First-principles data

Task: estimate the WC result for YZr$_2$N$_3$ in I4/mmm.
Answer: cell volume per atom 12.6 Å3/atom

Q: What does r2SCAN give for La$_2$Zr$_3$Ru$_2$SnTe in P4/nmm?
A: The cell volume per atom is 25.2 Å3/atom.

Task: estimate the LDA result for C$_2$H$_5$Cl in P2$_1$/c (at 1 GPa).
Answer: cell volume per atom 8.2 Å3/atom
Measurements on C2H5Cl (P21/c) at ambient pressure find a volume of 10.85 Å³/atom (100 K, diffraction).

Q: What does r2SCAN give for CrNi6Ag in P4/mmm?
A: The cell volume per atom is 11.5 Å3/atom.

Q: What does PBEsol give for W$_3$Mn in Cmmm?
A: The cell volume per atom is 14.6 Å3/atom.

Task: estimate the MACE-MPA-0 (machine-learned potential) result for Ni$_5$Al in Cmmm.
Answer: cell volume per atom 11.2 Å3/atom

Task: estimate the MACE-MPA-0+D3(BJ) (machine-learned potential) result for In$_3$AlAs$_2$Sb$_2$ in P$\bar{4}$m2 (under uniaxial strain of +1.2% in the [100] direction).
Answer: cell volume per atom 29.9 Å3/atom

Q: What does r2SCAN give for chalcopyrite ZnGeAs$_2$ in I$\bar{4}$2d?
A: The cell volume per atom is 22.6 Å3/atom.
In experiments on it, the volume is 22.40 Å³/atom (diffraction).

Q: What does r2SCAN give for SrSc2O2 in I4/mmm?
A: The cell volume per atom is 20.3 Å3/atom.

Task: estimate the PET-OMAD-S (machine-learned potential) result for AlVO4 in F-43m.
Answer: cell volume per atom 21.1 Å3/atom

Q: What does optB88-vdW give for WCd6 in Fm-3m?
A: The cell volume per atom is 21.7 Å3/atom.

Q: What does r2SCAN+rVV10 give for Ba$_8$NiPd$_2$ in C2/m?
A: The cell volume per atom is 47.1 Å3/atom.

Q: What does PET-MAD-S 1.6 (machine-learned potential) give for monoclinic Zn2MgAsClI2 in Pm, monoclinic?
A: The cell volume per atom is 29.9 Å3/atom.

Task: estimate the r2SCAN result for Ba$_2$IrPtZn$_6$ in Fm$\bar{3}$m.
Answer: cell volume per atom 23.2 Å3/atom

Q: What does PBEsol give for BaSrZn2Sn2 in P-3m1 (-0.8% biaxial strain in the (0001) plane)?
A: The cell volume per atom is 28.6 Å3/atom.

Task: estimate the r2SCAN+rVV10 result for Na4SrSb2 in R-3m.
Answer: cell volume per atom 29.4 Å3/atom

Q: What does r2SCAN give for Ta$_{20}$Os$_7$Au$_3$ in Amm2?
A: The cell volume per atom is 16.9 Å3/atom.

Task: estimate the r2SCAN result for Cr$_2$GaGe in P4/mmm.
Answer: cell volume per atom 15.3 Å3/atom

Task: estimate the r2SCAN+rVV10 result for ZnFeZrS$_7$ in Pm (without spin polarization).
Answer: cell volume per atom 17.8 Å3/atom

Q: What does CAM-B3LYP+SOC give for In2Ti2O7 in C2/m (-2% biaxial strain in the (001) plane)?
A: The cell volume per atom is 13.4 Å3/atom.

Q: What does r2SCAN give for Y$_2$RhPt$_5$ in Pbam?
A: The cell volume per atom is 17.0 Å3/atom.

Q: What does optB88-vdW give for chalcopyrite CdSnAs$_2$?
A: The cell volume per atom is 29.1 Å3/atom.

Q: What does vdW-DF3-opt1 give for IrCu$_4$Al$_5$ in P4/mmm?
A: The cell volume per atom is 13.1 Å3/atom.

Q: What does r2SCAN+SOC give for IrCuZnAl in I$\bar{4}$m2?
A: The cell volume per atom is 13.2 Å3/atom.

Q: What does r2SCAN give for SrNb$_2$O$_6$ in C2/m?
A: The cell volume per atom is 14.7 Å3/atom.
In experiments on SrNb2O6 (P21/c), the volume is 13.18 Å³/atom (diffraction).

Q: What does r2SCAN+rVV10 give for C$_{12}$H$_{12}$Cl$_2$N$_2$O$_4$S in P$\bar{1}$?
A: The cell volume per atom is 10.0 Å3/atom.

Q: What does r2SCAN give for Cu2Ru2O5 in C2?
A: The cell volume per atom is 10.6 Å3/atom.

Task: estimate the r2SCAN result for YIr$_{12}$B$_6$ in R$\bar{3}$m.
Answer: cell volume per atom 12.9 Å3/atom

Task: estimate the r2SCAN result for B$_3$As$_2$Sb in P$\bar{4}$m2.
Answer: cell volume per atom 15.1 Å3/atom

Q: What does r2SCAN+rVV10 give for C$_6$H$_{16}$Cu$_2$N$_2$O$_{12}$ in P$\bar{1}$?
A: The cell volume per atom is 8.7 Å3/atom.
When C6H16Cu2N2O12 (P-1) is measured, the volume is 9.22 Å³/atom (293 K, diffraction).

Q: What does HSE06+D3 give for zinc blende BAs?
A: The cell volume per atom is 13.2 Å3/atom.
Experiment gives it a volume of 13.63 Å³/atom (diffraction).

Task: estimate the r2SCAN+U result for CsBa$_2$NpO$_5$ in Immm.
Answer: cell volume per atom 20.2 Å3/atom